Computed values

* GdGa3(BO3)4 (R32): r²SCAN shifted to the HSE06 gap E_onset (direct absorption, α = 1/μm) 7.09 eV, calculated E_onset − E_g 0.40 eV, E_onset (direct absorption, α = 10/μm) 8.97 eV, direct absorption coefficient at 589 nm 0.00 per μm, photovoltaic efficiency limit of a 0.5 μm film from direct optical transitions 0.0 %
* beryllium peroxide (Pa3̄), +1% equibiaxial strain in (001): HSE06+BSE ground-state direct-exciton binding energy 1.905 eV, refractive index at 589 nm including excitonic effects 1.907
* RbSrPSe₄ (P2₁/m): r²SCAN+rVV10 energy above the convex hull 0.0 meV per atom, cohesive energy (E_coh) 3.64 eV/atom, theoretical density 4.08 g cm⁻³
* titanium disulfide, two-dimensional crystal, both in-plane lattice constants changed by +3%: r²SCAN calculated direct band gap 0.782 eV
* w-boron nitride, C_N: r²SCAN with HSE06 band edges PL FWHM (300 K, electron capture, initial charge 0) 0.50 eV
* Nb₂PdSe₂S₄ (C2/m): r²SCAN+rVV10 first moment of the normalized palladium partial phonon density of states 146 cm^-1, first moment of the normalized niobium partial phonon density of states 204 cm^-1, first moment of the normalized selenium partial phonon density of states 162 cm^-1, first moment of the normalized sulfur partial phonon density of states 276 cm^-1
* Nb₆InSi (P4̄): r²SCAN theoretical density 7.97 g cm⁻³, E_compound − E_competing phases 149 meV per atom, cohesive energy (E_coh) 5.85 eV/atom, total density of states (TDOS) at E_F 0.65 per eV per atom
* Fe₆Ga (0001) (R3̄m), 5.7 Å thick film: PBEsol+DMFT maximum PM-phase persistent d-shell moment 2.723 Bohr magnetons, maximum equal-time d-shell moment 2.858 Bohr magnetons
* kotoite-type cadmium orthoborate: r²SCAN Fröhlich coupling constant α for electrons 1.88, E_b (electron polaron) 102 meV, polaron effective mass m*_p (electron) 0.54 mₑ, hole–LO-phonon Fröhlich coupling α_h 3.88, hole polaron stabilization energy 219 meV, h⁺ polaron eff. mass 4.6 mₑ
* Pb₅C₄Ge (Cm): PBEsol lowest optical phonon frequency at Γ (imaginary shown as negative) 38.94 cm^-1
* LaZnAsO (R3̄m): r²SCAN Fröhlich coupling constant α for electrons 0.690, E_b (electron polaron) 29 meV, polaron effective mass m*_p (electron) 0.27 mₑ, hole–LO-phonon Fröhlich coupling α_h 1.00, hole polaron stabilization energy 42 meV, h⁺ polaron eff. mass 0.61 mₑ
* Ag(111)/C49-type TiSi₂(010): r²SCAN+rVV10 work of separation 2.29 J m⁻², work of adhesion (limited to the metal's work of cohesion) 2.29 J m⁻², Young contact angle θ_Y 32 deg, interface spacing 2.10 Å
* LuAlTa2O8 (Imm2): r²SCAN enthalpy of formation -3.26 eV/atom
* SrCdIn₂Ge (I4mm): SevenNet-l3i5 (machine-learned potential) (remark: doubtful: it relaxed to a cell whose proportions differ from the given one's by over 8%) c44 4.13 GPa, Poisson's ratio (Voigt–Reuss–Hill average) 0.418, v_L (polycrystal) 2.606 km/s, polycrystalline shear wave velocity 0.979 km/s, θ_D^el 109.7 K
* SrCuBS₄ (I4̄): HSE06 calculated minimum direct band gap 1.01 eV
* chalcopyrite cadmium germanium arsenide (I4̄2d), -1.5% equibiaxial strain in (110): HSE06 calculated direct band gap 0.616 eV [experiment: unstrained CdGeAs2 (chalcopyrite, I-42d): band gap 0.53 eV (298 K)]
* zirconium germanate (I4₁/a): vdW-DF3-opt2 cell volume per atom 10.6 A^3/atom [experiment: volume 10.41 Å³/atom (diffraction)]
* La₅Tc₂O₁₂ (C2/m): r²SCAN number of electrons in occupied 2p states per O atom 4.8, centre of gravity of the occupied O 2p states with respect to the top of the valence band -3.15 eV
* RbK₂Cu₂F₇ (I4/mmm): r²SCAN+U energy above the convex hull 23 meV per atom, theoretical density 3.98 g cm⁻³
* CuIn₃P₂Te₂ (P4̄m2): r²SCAN+rVV10 centre of gravity of the occupied P 3p states with respect to the top of the valence band -3.44 eV, number of electrons in occupied 5s states per Te atom 1.7, centre of gravity of the occupied Te 5s states with respect to the top of the valence band -11.62 eV, number of electrons in occupied 5p states per Te atom 4.5, centre of gravity of the occupied Te 5p states with respect to the top of the valence band -3.15 eV
* CuAlP₂S₆ (R3): r²SCAN+rVV10 monolayer strain on release from the crystal 0.0 %, repeat distance per layer in the bulk 6.45 Å, shortest distance between atoms in adjacent layers 3.71 Å
* MgCdZnTe₃ (Imm2): rev-vdW-DF2 hole conductivity effective mass (directional harmonic mean) 0.253 mₑ
* Ta₃Ru₄Sn (Pmmm): r²SCAN tantalum 5d density of states at the Fermi energy per eV per tantalum atom 0.87, ruthenium 4d density of states at the Fermi energy per eV per ruthenium atom 0.69, tin 5s density of states at the Fermi energy per eV per tin atom 0.13, tin 5p density of states at the Fermi energy per eV per tin atom 0.14
* Ba₂Pd₄CuSn₃ (P4̄m2): r²SCAN number of electrons in occupied 5s states per Sn atom 1.6, tin 5s band centre (filled states only, Fermi level at zero) -7.40 eV, number of electrons in occupied 5p states per Sn atom 3.0, tin 5p band centre (filled states only, Fermi level at zero) -2.55 eV
* Fm3̄m Rb₂Te(110) on top of Pm3̄m BaSnO₃(100), lattice match 2: r²SCAN+rVV10 work of separation 0.875 J m⁻², shortest nearest-neighbor distance across the interface 2.80 Å, interface dipole (ID) -0.862 eV
* CeNiAl (P6̄2m): r²SCAN magnetization M 0.00 Bohr magnetons per atom
* RhPtNi₂Ge₂ (P4mm), Al_Ge (next to 4 Ni, 4 Pt and 1 Rh), 25% Al doping: r²SCAN mean density of states in a window of roughly ±0.4 eV centred on E_F 0.560 states/eV per atom
* InAlO (P1): r²SCAN enthalpy of formation -1.78 eV/atom
* Ba₄GeSI₂ (P2/m): r²SCAN+rVV10 number of electrons in occupied 5p states per Ba atom 6.0, barium 5p band centre (filled states only, Fermi level at zero) -14.18 eV, number of electrons in occupied 4s states per Ge atom 1.7, germanium 4s band centre (filled states only, Fermi level at zero) -6.80 eV, number of electrons in occupied 4p states per Ge atom 4.5, germanium 4p band centre (filled states only, Fermi level at zero) -0.57 eV
* carbon diselenide (P4₂/mnm): HSE06+D3 (remark: doubtful: it relaxed to a cell whose proportions differ from the given one's by over 8%) calculated energy band gap 3.26 eV
* Zr₉W₄B (P6₃/mmc): r²SCAN elastic shear modulus 54.9 GPa, elastic modulus (E) 146 GPa, lateral contraction ratio ν 0.33, theoretical density 9.33 g cm⁻³, bulk modulus under hydrostatic loading 143 GPa, A^U 0.09
* La3InS6 (P21212), at 300 K: r²SCAN lattice thermal conductivity along the a axis 1.3 W m-1 K-1, LTC along the b-axis 1.1 W m-1 K-1, lattice part of the thermal conductivity along c 2.3 W m-1 K-1